First-principles data

crystal, symmetry, system, functional, remark, result, experiment
C16H36Ag2N4O5, #5, -, r²SCAN+rVV10, -, elastic modulus c11 31.6 GPa; elastic modulus c12 10.5 GPa; elastic modulus c13 12.2 GPa; elastic modulus c22 19.6 GPa; elastic modulus c23 8.9 GPa; elastic modulus c33 16.1 GPa, -
CsCeVS4, #11, -, r²SCAN+rVV10, -, electron effective mass along a 6.6 m_e; electron mass parallel to the b-axis 6.7 m_e, -
Y3ZrPt12, #123, -, r2SCAN, -, density of states at the Fermi level 0.59 per eV per atom, -
Ca3SbBr3, Pm-3m, -, r2SCAN, -, formation energy -2.02 eV atom⁻¹, -
CaIr2B2, #70, free carriers (electrons), r²SCAN+SOC, "The undoped crystal's own electrons and holes change the coefficient by 10 μV/K or more up to 10²¹ per cm³ at 300 K, up to 10²¹ at 600 K and up to 10²¹ at 900 K, and the second set's often at heavier doping and lower temperature too. Those values, of which some even have their sign reversed, hang on the overlap, and on giving electrons and holes the same relaxation time. r2SCAN can close a real gap. HSE06 gives these bands no gap", thermopower at 600 K for a doping level of 1e+18 cm⁻³ 23 uV/K; thermopower at 600 K for a doping level of 1e+19 cm⁻³ 23 uV/K; thermopower at 600 K for a doping level of 1e+20 cm⁻³ 22 uV/K; thermopower at 600 K for a doping level of 1e+21 cm⁻³ 13 uV/K, -
BaIn2Sn4, Cmmm, -, r2SCAN, -, "CIELAB lightness L* 86; CIELAB a* 0.00; CIE 1976 b* coordinate -1; CIE 1976 a,b chroma 1", -
RbBa2SiO4F, #140, -, HSEsol, -, computed direct band gap 6.23 eV; volumetric mass density 5.30 g/cm^3; ΔE vs. competing phases 39 meV/atom, -
Ca2Pd3In, #166, "(10-11) facet, terminated by a half-occupied layer of Pd over Ca", r2SCAN, -, work function Φ 2.90 eV, -
Zn2Si2P3Bi, #5, -, r²SCAN+D3(BJ)+SOC, doubtful, CBM effective mass 0.27 m_e, -
V3W5, #123, -, r²SCAN with the coupling to phonons, -, electronic heat capacity coefficient γel (r2SCAN functional) 10.66 mJ/(mol K²), -
Ca4InGe4, C2/c, "(001) surface, ending in half a plane of In over Ca", r2SCAN, -, azimuthally averaged tensile surface stress 0.5 N/m, -
rock-salt titanium carbide, -, "ε_[001] = -1.5%, uniaxial", HSE06, -, V/N 9.9 A^3/atom, unstrained TiC (Fm-3m): volume 10.13 Å³/atom (diffraction)